Calculated properties

We ran r²SCAN with hybrid band edges on ZrN0.19O1.71/GaAs (remark: a learned potential made the glass; this method failed its lab check) and found that its conduction band offset (barrier for electrons) is 1.154 eV and its valence band offset (barrier for holes) is 2.352 eV.
We ran r²SCAN on Au2AgCu2Pd2 (C2/m) and found that its bulk modulus is 155 GPa.
When NaK2PO4 (I-4) is calculated with r²SCAN, the effective mass of electrons in the (001) plane is 0.51 m₀ and the conduction-band effective mass along c is 0.53 m₀.
When C27H34N6RuSi3 (R3) is calculated with r²SCAN+rVV10 shifted to the HSE06 gap, the direct absorption edge (α = 1 μm⁻¹) is 3.76 eV, the calculated blueshift of the absorption onset from the bandgap is 0.01 eV, the direct absorption edge (α = 10 μm⁻¹) is 3.79 eV, the direct contribution to the absorption coefficient at 589 nm is 0.00 per μm and the maximum theoretical PV efficiency for a 0.5-micrometer-thick absorber (direct absorption only) is 0.4 %.
We ran r²SCAN+rVV10 on Cu2AgCsS2 (C2/m) and found that its avg. Bader charge (Cs) is 0.82 e, its avg. Bader charge (Ag) is 0.21 e, its avg. Bader charge (Cu) is 0.32 e and its avg. Bader charge (S) is -0.83 e.
When GaPt6Y2 (C2/m) is calculated with r²SCAN, the colour parameter L* is 80, the CIE a* is 0.00, the yellowness (b*) is 3 and the C* (CIELAB color) is 3.
When Fr2H2Se (C2/c) is calculated with HSE, the calculated minimum vertical gap between the valence and conduction bands is 3.52 eV, the calculated SOC-corrected band gap is 3.18 eV and the calculated minimum direct band gap with spin-orbit coupling is 3.42 eV.
We ran r²SCAN on Ga2CO (P-4m2) and found that its atomic volume is 12 Å³ per atom.
We ran GGA-PBEsol on Pd3Co3Ni (I4mm) and found that its net magnetization is 1.0 μB/atom.
When TlSrUCl6 (P-31c) is calculated with r²SCAN+U, the avg. Bader charge (Tl) is 0.80 e, the avg. Bader charge (Sr) is 1.64 e, the avg. Bader charge (U) is 2.14 e and the avg. Bader charge (Cl) is -0.76 e.
When C10H6O6 (C2/c) (under an applied pressure of 3 GPa) is calculated with rVV10, the atomic volume is 9 Å³ per atom. In experiments on C10H6O6 (C2/c) at ambient pressure, the volume is 10.47 Å³/atom (296 K, diffraction).
When the (100) surface of LaPt2GaSi (P4/nmm) is calculated with r²SCAN, the electron work function is 3.9 eV.
We ran r²SCAN+SOC on ordered CdTe0.5Se0.5 (R3m) (remark: The undoped crystal's own electrons and holes change the coefficient by 10 μV/K or more up to 10¹⁸ per cm³ at 600 K and up to 10¹⁹ at 900 K, and the second set's often at heavier doping and lower temperature too. Those values, of which some even have their sign reversed, hang on the gap, and on giving electrons and holes the same relaxation time. r2SCAN usually makes a gap too narrow. HSE06 gives these bands a gap of 0.77 eV) and found that its intrinsic a-axis thermopower at 300 K is -252 μV/K, its intrinsic a-axis thermopower at 600 K is -156 μV/K, its intrinsic a-axis thermopower at 900 K is -118 μV/K, its intrinsic c-axis thermopower at 300 K is -746 μV/K, its intrinsic c-axis thermopower at 600 K is -418 μV/K and its intrinsic c-axis thermopower at 900 K is -307 μV/K.
We ran r²SCAN+rVV10 with HSE06 band edges on N replacing S (N_{S}) in alpha-GeS and found that its photoluminescence linewidth at 300 K for recombination of a conduction-band electron with the defect in charge state 0 is 0.26 eV.
When ScPtCa2O6 (P2_1/c) is calculated with r²SCAN, the shear elastic modulus is 77.3 GPa, the elastic modulus is 201 GPa, the Poisson's ratio is 0.30, the calculated density is 5.79 g/cm3, the bulk modulus under hydrostatic loading is 168 GPa and the universal anisotropy index A^U is 0.18.
We ran r²SCAN+rVV10 with HSE06 band edges on the MoS2 (0001) [R3m]/Na2O (110) [Fm-3m] heterojunction and found that its hole barrier from the film into the substrate is 0.26 eV and its electron barrier from the substrate into the film is -1.92 eV.
We ran r²SCAN on AlAu4Mg (11-2) (C2/m) (top layer AlAu4Mg, then AlAu4Mg) and found that its out-of-plane displacement of outer aluminum atoms (positive away from the slab centre) is -0.06 Å and its out-of-plane displacement of outer magnesium atoms (positive away from the slab centre) is 0.07 Å.
When Ge substituting for O (site 1 of 3) in gamma-Ti3O5 (C2/c) (1 in 20) is calculated with HSE (remark: doubtful: the average over energy may be far from the value at the Fermi level itself, and can even change the other way), the density of states within about 0.4 eV of the Fermi energy is 0.055 states/eV per atom.
When ordered CuGaSe0.5Te1.5 (Cm) is calculated with HSE, the calculated E_gap is 0.6 eV.
When SnRhCo2Y2 (C2/m) is calculated with GGA-PBEsol, the average distance from the Sn site to its 6 nearest neighbors is 2.578 Å.
We ran r²SCAN on HfSc2LiO2N2 (Pmmm) and found that its calculated density is 6.51 g/cm3, its formation energy ΔEcp relative to the most competing phases is 93 meV atom⁻¹, its E_coh per atom is 6.49 eV per atom and its total density of states (TDOS) at EF is 0.13 per eV per atom.
We ran r²SCAN on Am (Fm-3m) and found that its net magnetization is 0.0 μB/atom.
We ran r²SCAN on delafossite RhAgO2 and found that its electron effective mass mn* (density of states) is 1.6 m₀, its 300 K effective density of conduction-band states NC is 5.3e+19 cm⁻³, its spacing of the two lowest CBs is 2.10 eV, its effective hole mass is 2.1 m₀, its hole DOS effective mass is 8.5 m₀ and its valence band effective density of states Nv at 300 K is 6.2e+20 cm⁻³.
When Cu2SiTe3 (Cc) is calculated with r²SCANh, the formation enthalpy is -0.2 eV per atom.
When ErLaO3 (Pnma) is calculated with r²SCAN, the F_vib including zero-point energy at 50 K is 50 meV atom⁻¹, the F_vib including zero-point energy at 100 K is 48 meV atom⁻¹, the F_vib including zero-point energy at 200 K is 34 meV atom⁻¹, the F_vib including zero-point energy at 298 K is 12 meV atom⁻¹, the F_vib including zero-point energy at 600 K is -95 meV atom⁻¹ and the F_vib including zero-point energy at 1000 K is -295 meV atom⁻¹.
We ran r²SCAN+rVV10 on Os(0001) on Sr2TiO4(001) (K2NiF4 structure) (remark: the interface didn't stay intact; this method failed a lab check: a work of adhesion's change between two substrates) and found that its work of separation is 1.07 J/m2, its work of adhesion (lesser of the work of separation and twice the metal surface energy) is 1.07 J/m2 and its Young's contact angle is 135 °.
When the (10-1) surface of Ge3SbTe6 (P21/m) is calculated with r²SCAN+rVV10, the electron work function is 4.5 eV.
When SrCa3IrO6 (C2) is calculated with r²SCAN, the electron effective mass is 12.00 m₀.
When beta-GeS2 (P2_1/c) is calculated with r²SCAN+rVV10, the shear elastic modulus is 11.1 GPa, the elastic modulus is 26.7 GPa, the Poisson's ratio is 0.21, the calculated density is 2.93 g/cm3, the bulk modulus under hydrostatic loading is 12.7 GPa and the universal anisotropy index A^U is 3.6. As measured, it has a density of 2.89 g/cm³ (high-temperature form, single crystal, measured density). As measured, GeS2 (amorphous) has a shear modulus of 8.9 GPa, a Young's modulus of 20 GPa and a bulk modulus of 13.5 GPa.
When Na6SeS5 (P321) is calculated with r²SCAN+rVV10, the formation enthalpy is -1.0 eV per atom.
We ran r²SCAN on FeTaGe (P4/nmm) and found that its density of states at the Fermi level with spin-orbit coupling is 0.37 per eV per atom.
When ordered Hf0.5Zr0.5S3 (Pm) is calculated with r²SCAN+rVV10, the rms displacement u_rms of S along [100] at T = 298 K is 0.092 Å, the square root of the b-axis mean-square displacement of S at 298 K is 0.094 Å and the r.m.s. amplitude of thermal vibration of S along the c-axis at T = 298 K is 0.100 Å.